ScTaO4 [I-4m2], on the lattice of YTaO4 by DFT-PBEsol (remark: doubtful) => electron effective mass 0.52 electron masses
B2 RuAl [Pm-3m], +4.5% shear strain between [110] and [001] by DFT-PBEsol => phonon-limited resistivity at 300 K 7.0 μΩ cm; vs measured: unstrained RuAl (Pm-3m): resistivity = 14.3 μΩ cm (polycrystal, 300 K, van der Pauw)
Rb2Sn2O3 [R-3m] by a calculation of effective masses (r2SCAN on HSE06's structure, without spin-orbit coupling) => distance from the holes' edge to the other spin's 0.00 eV
TiO2(B) [C2/m], +2.4% biaxial strain in the (010) plane by DFT-PBEsol (remark: doubtful) => hole mass (harmonic mean over directions) 2.829 m_e; vs measured: unstrained TiO2 (anatase, I41/amd): hole mass = 0.8 m_e